Simulation summary

tetragonal Al-Ir compound Al2Ir [P4/mmm, #123]
functional: PBEsol
average linear thermal expansion coefficient at 300 K: 6.610 ppm/K
mean Gruneisen parameter ⟨γ⟩ (300 K): 1.357
heat capacity at constant pressure (300 K): 68.37 J/(mol K)
S_298.15: 88.05 J/(mol K)

orthorhombic GaN (gallium nitride) [Cmc21, #36]
functional: r²SCAN
average linear thermal expansion coefficient at 300 K: 3.499 ppm/K
mean Gruneisen parameter ⟨γ⟩ (300 K): 0.808
heat capacity at constant pressure (300 K): 35.14 J/(mol K)
S_298.15: 32.08 J/(mol K)
measured: GaN (P63mc): heat capacity 35.4 J/(mol K) (single crystal, 298 K, DSC), standard entropy 36.4 J/(mol K) (at 298 K, by low-temperature heat-capacity calorimetry); GaN (hexagonal, P63mc): linear thermal expansion coefficient 5.59 10⁻⁶/K

calcite-type GaBO3 [R-3c]
functional: PET-OMAD-S (machine-learned potential)
average linear thermal expansion coefficient at 300 K: 6.663 ppm/K
mean Gruneisen parameter ⟨γ⟩ (300 K): 1.265
heat capacity at constant pressure (300 K): 78.95 J/(mol K)
S_298.15: 66.65 J/(mol K)

cubic cobalt aluminum silicide (Co2Al3Si) [Pn-3m, #224]
functional: r²SCAN
average linear thermal expansion coefficient at 300 K: 9.482 ppm/K
mean Gruneisen parameter ⟨γ⟩ (300 K): 1.521
heat capacity at constant pressure (300 K): 136.80 J/(mol K)
S_298.15: 148.68 J/(mol K)

orthorhombic barium strontium silicide (BaSrSi4) [C2221, #20]
functional: PET-OMAD-S (machine-learned potential)
average linear thermal expansion coefficient at 300 K: 10.10 ppm/K
mean Gruneisen parameter ⟨γ⟩ (300 K): 1.062
heat capacity at constant pressure (300 K): 137.46 J/(mol K)
S_298.15: 186.06 J/(mol K)

AlB2-type scandium diboride (ScB2) [P6/mmm, #191]
functional: PBEsol
average linear thermal expansion coefficient at 300 K: 5.611 ppm/K
α_⊥c(300 K): 4.425 ppm/K
linear thermal expansivity along c at 300 K: 7.985 ppm/K
mean Gruneisen parameter ⟨γ⟩ (300 K): 1.229
heat capacity at constant pressure (300 K): 48.75 J/(mol K)
S_298.15: 33.06 J/(mol K)
measured: linear thermal expansion coefficient 7.1 10⁻⁶/K (293 to 873 K, average over directions), linear thermal expansion coefficient 4.9 10⁻⁶/K (along c, 303 to 1373 K)

trigonal Al6As5N [P31m, #157]
functional: r²SCAN
average linear thermal expansion coefficient at 300 K: 4.312 ppm/K
mean Gruneisen parameter ⟨γ⟩ (300 K): 0.662
heat capacity at constant pressure (300 K): 253.7 J/(mol K)
S_298.15: 287.8 J/(mol K)

cubic Fe (iron) [Fm-3m, #225], pressurized to 7.5 GPa
functional: PBEsol
remark: doubtful
average linear thermal expansion coefficient at 300 K: 7.604 ppm/K
mean Gruneisen parameter ⟨γ⟩ (300 K): 1.997
heat capacity at constant pressure (300 K): 23.85 J/(mol K)
S_298.15: 24.90 J/(mol K)
measured: Fe (Im-3m) at ambient pressure: linear thermal expansion coefficient 11.8 10⁻⁶/K (average value), heat capacity 25.2 J/(mol K) (Armco iron), standard entropy 27.3 J/(mol K) (298.15 K, evaluated compilation); Fe (bcc, Im-3m) at ambient pressure: Grüneisen parameter 1.6

cubic barium zirconium tin oxide (Ba2ZrSnO6) [Fm-3m, #225]
functional: r²SCAN
average linear thermal expansion coefficient at 300 K: 6.782 ppm/K
mean Gruneisen parameter ⟨γ⟩ (300 K): 1.407
heat capacity at constant pressure (300 K): 206.9 J/(mol K)
S_298.15: 238.4 J/(mol K)

tetragonal CdAs2 (cadmium diarsenide) [I4122, #98]
functional: PET-OMAD-S (machine-learned potential)
average linear thermal expansion coefficient at 300 K: 7.137 ppm/K
mean Gruneisen parameter ⟨γ⟩ (300 K): 0.532
heat capacity at constant pressure (300 K): 71.79 J/(mol K)
S_298.15: 121.59 J/(mol K)

tetragonal AgAlTe2 (silver aluminum telluride) [I-42d, #122]
functional: PBEsol
average linear thermal expansion coefficient at 300 K: 5.432 ppm/K
mean Gruneisen parameter ⟨γ⟩ (300 K): 0.623
heat capacity at constant pressure (300 K): 94.68 J/(mol K)
S_298.15: 166.32 J/(mol K)

cubic Ca-La-Pb compound CaLaPb6 [Fm-3m, #225]
functional: r²SCAN
average linear thermal expansion coefficient at 300 K: 20.33 ppm/K
mean Gruneisen parameter ⟨γ⟩ (300 K): 2.083
heat capacity at constant pressure (300 K): 207.84 J/(mol K)
S_298.15: 437.12 J/(mol K)

cubic Ru-Pd-Al compound Ru3PdAl4 [Im-3m, #229]
functional: PBEsol
average linear thermal expansion coefficient at 300 K: 8.350 ppm/K
mean Gruneisen parameter ⟨γ⟩ (300 K): 1.869
heat capacity at constant pressure (300 K): 182.88 J/(mol K)
S_298.15: 200.80 J/(mol K)

tetragonal hafnium zirconium oxide (HfZr3O8) [I-42m, #121]
functional: r²SCAN
average linear thermal expansion coefficient at 300 K: 12.21 ppm/K
mean Gruneisen parameter ⟨γ⟩ (300 K): 2.449
heat capacity at constant pressure (300 K): 232.1 J/(mol K)
S_298.15: 230.3 J/(mol K)

cubic titanium nickel platinum germanide (Ti4NiPt3Ge4) [P-43m, #215]
functional: r²SCAN
average linear thermal expansion coefficient at 300 K: 7.170 ppm/K
mean Gruneisen parameter ⟨γ⟩ (300 K): 1.571
heat capacity at constant pressure (300 K): 278.5 J/(mol K)
S_298.15: 349.9 J/(mol K)

cubic FeSi (iron monosilicide) [Pm-3m, #221], pressurized to 9 GPa
functional: PBEsol
average linear thermal expansion coefficient at 300 K: 7.567 ppm/K
mean Gruneisen parameter ⟨γ⟩ (300 K): 1.975
heat capacity at constant pressure (300 K): 41.76 J/(mol K)
S_298.15: 36.14 J/(mol K)
measured: FeSi (P213) at ambient pressure: linear thermal expansion coefficient 13 10⁻⁶/K (298 K), heat capacity 11.4 cal/(mol K) (298 K); FeSi (ε, P213) at ambient pressure: standard entropy 11 cal/(mol K) (298 K)

zinc blende gallium antimonide (GaSb) [F-43m, #216]
functional: PET-OMAD-S (machine-learned potential)
average linear thermal expansion coefficient at 300 K: 6.822 ppm/K
mean Gruneisen parameter ⟨γ⟩ (300 K): 0.707
heat capacity at constant pressure (300 K): 47.88 J/(mol K)
S_298.15: 78.46 J/(mol K)
measured: linear thermal expansion coefficient 6.1 10⁻⁶/K (cubic, single crystal, 300 K), Grüneisen parameter 0.75 (high-temperature value, thermal expansion), heat capacity 47.8 J/(mol K) (300 K, listed as cv), standard entropy 75 J/(mol K) (zincblende, 298 K)

monoclinic AlNbO4 [C2/m]
functional: r²SCAN
average linear thermal expansion coefficient at 300 K: 3.134 ppm/K
mean Gruneisen parameter ⟨γ⟩ (300 K): 0.744
heat capacity at constant pressure (300 K): 104.40 J/(mol K)
S_298.15: 87.78 J/(mol K)
measured: heat capacity 98.88 J/(mol K) (polycrystal, 273 K, DSC)

orthorhombic Sc-Ti compound ScTi [Pmma, #51]
functional: PET-OMAD-S (machine-learned potential)
average linear thermal expansion coefficient at 300 K: 6.314 ppm/K
mean Gruneisen parameter ⟨γ⟩ (300 K): 0.645
heat capacity at constant pressure (300 K): 47.22 J/(mol K)
S_298.15: 64.68 J/(mol K)

tetragonal SiSe2 (silicon diselenide) [I-42d, #122]
functional: PBEsol
average linear thermal expansion coefficient at 300 K: 11.13 ppm/K
mean Gruneisen parameter ⟨γ⟩ (300 K): 0.500
heat capacity at constant pressure (300 K): 67.05 J/(mol K)
S_298.15: 99.81 J/(mol K)
measured: SiSe2 (phase not stated): standard entropy 94 J/(mol K) (298 K)

cubic Co4Si3Ge5 [P-43m, #215]
functional: PBEsol
average linear thermal expansion coefficient at 300 K: 11.37 ppm/K
mean Gruneisen parameter ⟨γ⟩ (300 K): 1.840
heat capacity at constant pressure (300 K): 281.4 J/(mol K)
S_298.15: 334.1 J/(mol K)

tetragonal RuAl (ruthenium aluminide) [P4/mmm, #123]
functional: r²SCAN
average linear thermal expansion coefficient at 300 K: 7.663 ppm/K
mean Gruneisen parameter ⟨γ⟩ (300 K): 1.810
heat capacity at constant pressure (300 K): 45.78 J/(mol K)
S_298.15: 50.46 J/(mol K)

cubic barium zirconium niobium oxide (Ba2ZrNbO6) [Fm-3m, #225]
functional: PBEsol
average linear thermal expansion coefficient at 300 K: 6.823 ppm/K
mean Gruneisen parameter ⟨γ⟩ (300 K): 1.460
heat capacity at constant pressure (300 K): 209.6 J/(mol K)
S_298.15: 234.3 J/(mol K)

CaMg2NBi [P4/mmm]
functional: PET-OMAD-S (machine-learned potential)
average linear thermal expansion coefficient at 300 K: 16.50 ppm/K
mean Gruneisen parameter ⟨γ⟩ (300 K): 1.774
heat capacity at constant pressure (300 K): 114.70 J/(mol K)
S_298.15: 146.85 J/(mol K)

Sc4Ni3PtSb4 [P-43m]
functional: PBEsol
average linear thermal expansion coefficient at 300 K: 9.489 ppm/K
mean Gruneisen parameter ⟨γ⟩ (300 K): 1.639
heat capacity at constant pressure (300 K): 284.0 J/(mol K)
S_298.15: 374.6 J/(mol K)

tetragonal Cu2GaBS4 [I-4, #82]
functional: PET-OMAD-S (machine-learned potential)
average linear thermal expansion coefficient at 300 K: 8.690 ppm/K
mean Gruneisen parameter ⟨γ⟩ (300 K): 1.188
heat capacity at constant pressure (300 K): 169.44 J/(mol K)
S_298.15: 202.08 J/(mol K)

CdO [Fm-3m]
functional: PBEsol
average linear thermal expansion coefficient at 300 K: 12.71 ppm/K
mean Gruneisen parameter ⟨γ⟩ (300 K): 1.939
heat capacity at constant pressure (300 K): 45.84 J/(mol K)
S_298.15: 57.74 J/(mol K)
measured: linear thermal expansion coefficient 13.4 10⁻⁶/K (NaCl type, mean coefficient on heating, labelled alpha-1000), heat capacity 42.97 J/(mol K) (298 K), standard entropy 54.8 J/(mol K) (monteponite, 298.15 K)

Ba2AlNbO6 [Fm-3m]
functional: PBEsol
average linear thermal expansion coefficient at 300 K: 8.798 ppm/K
mean Gruneisen parameter ⟨γ⟩ (300 K): 1.753
heat capacity at constant pressure (300 K): 200.9 J/(mol K)
S_298.15: 198.6 J/(mol K)
⟨ε_∞⟩: 4.943
directionally averaged long-wavelength refractive index: 2.223

pyrite-type magnesium ditelluride (MgTe2) [Pa-3, #205]
functional: PET-OMAD-S (machine-learned potential)
average linear thermal expansion coefficient at 300 K: 14.66 ppm/K
mean Gruneisen parameter ⟨γ⟩ (300 K): 1.289
heat capacity at constant pressure (300 K): 72.99 J/(mol K)
S_298.15: 122.67 J/(mol K)

rhombohedral Mo3C2P [R32, #155]
functional: r²SCAN
average linear thermal expansion coefficient at 300 K: 4.882 ppm/K
mean Gruneisen parameter ⟨γ⟩ (300 K): 1.572
heat capacity at constant pressure (300 K): 117.00 J/(mol K)
S_298.15: 100.68 J/(mol K)

cubic strontium magnesium germanide (Sr5Mg3Ge4) [P-43m, #215]
functional: PET-OMAD-S (machine-learned potential)
average linear thermal expansion coefficient at 300 K: 20.00 ppm/K
mean Gruneisen parameter ⟨γ⟩ (300 K): 1.516
heat capacity at constant pressure (300 K): 297.7 J/(mol K)
S_298.15: 487.8 J/(mol K)

rock-salt RbCl [Fm-3m]
functional: PET-OMAD-S (machine-learned potential)
average linear thermal expansion coefficient at 300 K: 37.38 ppm/K
mean Gruneisen parameter ⟨γ⟩ (300 K): 1.563
heat capacity at constant pressure (300 K): 51.60 J/(mol K)
S_298.15: 95.84 J/(mol K)
measured: linear thermal expansion coefficient 35.9 10⁻⁶/K (298 K), Grüneisen parameter 1.57 (NaCl structure, 298 K, thermal expansion data), heat capacity 51.2 J/(mol K) (298 K), standard entropy 95.9 J/(mol K) (298 K)